compound & symmetry & method & result & measured \\
\hline
BaLaInO4 & P21/c & r2SCAN & electron DOS mass mde 0.41 mₑ; effective density of states for electrons at room temperature 6.5e+18 cm^-3; splitting between the lowest and second-lowest conduction bands 0.69 eV; hole effective mass mh* 1.8 mₑ; m*_DOS,h 2.4 mₑ; effective density of states at the valence band edge at room temperature 9.2e+19 cm^-3 & - \\
C10H10N8O6S & C2/c & r2SCAN+rVV10 & electron DOS mass mde 4.2 mₑ; effective density of states for electrons at room temperature 2.2e+20 cm^-3; splitting between the lowest and second-lowest conduction bands 0.00 eV; hole effective mass mh* 41 mₑ; m*_DOS,h 23 mₑ; effective density of states at the valence band edge at room temperature 2.8e+21 cm^-3 & - \\
Bi2O2Se & I4/mmm & r2SCAN & electron DOS mass mde 0.21 mₑ; effective density of states for electrons at room temperature 2.5e+18 cm^-3; splitting between the lowest and second-lowest conduction bands 3.46 eV; hole effective mass mh* 0.64 mₑ; m*_DOS,h 3.5 mₑ; effective density of states at the valence band edge at room temperature 1.7e+20 cm^-3 & hole mass 0.3 m_e (single crystal, transverse, ARPES) \\
CaAgW2O8 & P-1 & r2SCAN & electron DOS mass mde 6.7 mₑ; effective density of states for electrons at room temperature 4.3e+20 cm^-3; spacing of the two lowest conduction bands in the spin channel of the CBM 2.49 eV; hole effective mass mh* 0.82 mₑ; m*_DOS,h 1.6 mₑ; effective density of states at the valence band edge at room temperature 5e+19 cm^-3 & - \\
C14H10ClNO2 & Cc & r2SCAN+rVV10 & electron DOS mass mde 11 mₑ; effective density of states for electrons at room temperature 9.6e+20 cm^-3; splitting between the lowest and second-lowest conduction bands 0.00 eV; hole effective mass mh* 28 mₑ; m*_DOS,h 16 mₑ; effective density of states at the valence band edge at room temperature 1.6e+21 cm^-3 & - \\
ordered Cd0.8Zn0.2Se & R3m & r2SCAN+rVV10 & electron DOS mass mde 0.10 mₑ; effective density of states for electrons at room temperature 8.2e+17 cm^-3; splitting between the lowest and second-lowest conduction bands 1.06 eV; hole effective mass mh* 0.84 mₑ; m*_DOS,h 1.6 mₑ; effective density of states at the valence band edge at room temperature 5.1e+19 cm^-3 & - \\
Rb5ClF4 & C2/m & r2SCAN+rVV10 & electron DOS mass mde 0.47 mₑ; effective density of states for electrons at room temperature 8e+18 cm^-3; splitting between the lowest and second-lowest conduction bands 1.79 eV; hole effective mass mh* 3.8 mₑ; m*_DOS,h 8.4 mₑ; effective density of states at the valence band edge at room temperature 6.1e+20 cm^-3 & - \\
Mg3Cs2S4 & Ibam & r2SCAN+rVV10 & electron DOS mass mde 0.50 mₑ; effective density of states for electrons at room temperature 8.7e+18 cm^-3; splitting between the lowest and second-lowest conduction bands 0.39 eV; hole effective mass mh* 2.8 mₑ; m*_DOS,h 3.8 mₑ; effective density of states at the valence band edge at room temperature 1.8e+20 cm^-3 & - \\